{"formula": "lithium nitrate (LiNO3)", "sg": "R32", "xc": "MS-B86bl", "energy of formation [eV/atom]": -0.77, "observed": "LiNO3 (R-3c): formation enthalpy -483.1 kJ/mol (298 K)"}
{"formula": "Pd2NbAl", "sg": "Fm-3m", "xc": "r2SCAN", "energy of formation [eV/atom]": -0.49}
{"formula": "copper(II) iodide (CuI2)", "sg": "P42/nmc", "xc": "r2SCAN+rVV10", "energy of formation [eV/atom]": -0.14}
{"formula": "Rb4NaNi3F12", "sg": "Im-3m", "xc": "r2SCAN+U", "energy of formation [eV/atom]": -2.64}
{"formula": "Sn3S4", "sg": "R-3m", "xc": "r2SCAN+rVV10", "energy of formation [eV/atom]": -0.43}
{"formula": "BaRuSn4", "sg": "I4/mcm", "xc": "r2SCAN", "energy of formation [eV/atom]": -0.33}
{"formula": "CaNiF5", "sg": "C2/c", "xc": "r2SCAN+U", "energy of formation [eV/atom]": -2.89}
{"formula": "Mg4OTe3", "sg": "R3m", "xc": "MACE-MPA-0 (machine-learned potential)", "energy of formation [eV/atom]": -1.05}
{"formula": "ordered Mg0.5Zn0.5O", "sg": "Pmc21", "xc": "r2SCAN", "energy of formation [eV/atom]": -2.25}
{"formula": "Ti2MnIr", "sg": "P4/mmm", "xc": "r2SCAN", "energy of formation [eV/atom]": -0.65}
{"formula": "Ti3CoIr2", "sg": "Cmmm", "xc": "r2SCAN", "energy of formation [eV/atom]": -0.79}
{"formula": "Cs6TcP4", "sg": "P63mc", "xc": "r2SCAN+rVV10", "energy of formation [eV/atom]": -0.51}
{"formula": "TlCuAsO4", "sg": "C2/c", "xc": "r2SCAN+U", "energy of formation [eV/atom]": -1.23}
{"formula": "SrSiN2", "sg": "Pna21", "xc": "r2SCAN", "energy of formation [eV/atom]": -1.32}
{"formula": "LaRhPdGe2", "sg": "P4/nmm", "xc": "r2SCAN", "energy of formation [eV/atom]": -0.91}
{"formula": "YCuSeTe", "sg": "R-3m", "xc": "LDA", "remark": "doubtful: it includes the strain energy of another functional's geometry", "energy of formation [eV/atom]": -1.04}
{"formula": "Cs2CaYbSb2", "sg": "P-4m2", "xc": "r2SCAN+rVV10", "energy of formation [eV/atom]": -0.99}
{"formula": "SrCu2S2", "sg": "I41/amd", "xc": "r2SCAN", "energy of formation [eV/atom]": -1.08}
{"formula": "BaAgZnAl2", "sg": "Imm2", "xc": "BLYP", "remark": "doubtful: it includes the strain energy of another functional's geometry", "energy of formation [eV/atom]": -0.30}
{"formula": "Y7NiS5", "sg": "Cmcm", "xc": "r2SCAN", "energy of formation [eV/atom]": -1.81}
{"formula": "ordered Sr0.25Ca0.75Cu", "sg": "P3m1", "xc": "LDA", "remark": "doubtful: it includes the strain energy of another functional's geometry", "energy of formation [eV/atom]": 0.00}
{"formula": "YAG (YAG)", "sg": "Ia-3d", "xc": "vdW-DF3-opt2", "energy of formation [eV/atom]": -3.52, "observed": "formation enthalpy -7177 kJ/mol (298 K, calorimetry)"}
{"formula": "V2Al3", "sg": "P4/m", "xc": "OFR2", "remark": "doubtful: it includes the strain energy of another functional's geometry", "energy of formation [eV/atom]": -0.24}
{"formula": "Sr2Ca3As3", "sg": "P63/mcm", "xc": "r2SCAN+rVV10", "energy of formation [eV/atom]": -1.29}
{"formula": "CaMg4Pd", "sg": "Pmma", "xc": "r2SCAN", "energy of formation [eV/atom]": -0.33}
{"formula": "In4Te3S", "sg": "P63mc", "xc": "r2SCAN+rVV10", "energy of formation [eV/atom]": -0.47}
{"formula": "NiNb2Se6", "sg": "C2/m", "xc": "rVV10", "energy of formation [eV/atom]": -0.63}
{"formula": "Li2SrPbV2O8", "sg": "P-4", "xc": "r2SCAN", "energy of formation [eV/atom]": -2.54}
{"formula": "YTiP", "sg": "I4/mmm", "xc": "r2SCAN", "energy of formation [eV/atom]": -1.20}
{"formula": "Ba5PdAu", "sg": "C2/c", "xc": "r2SCAN", "energy of formation [eV/atom]": -0.36}
{"formula": "YZn2Ga2", "sg": "P4/nmm", "xc": "r2SCAN", "energy of formation [eV/atom]": -0.51}
{"formula": "BaBeH2F2", "sg": "Pnma", "xc": "r2SCAN0", "energy of formation [eV/atom]": -2.27}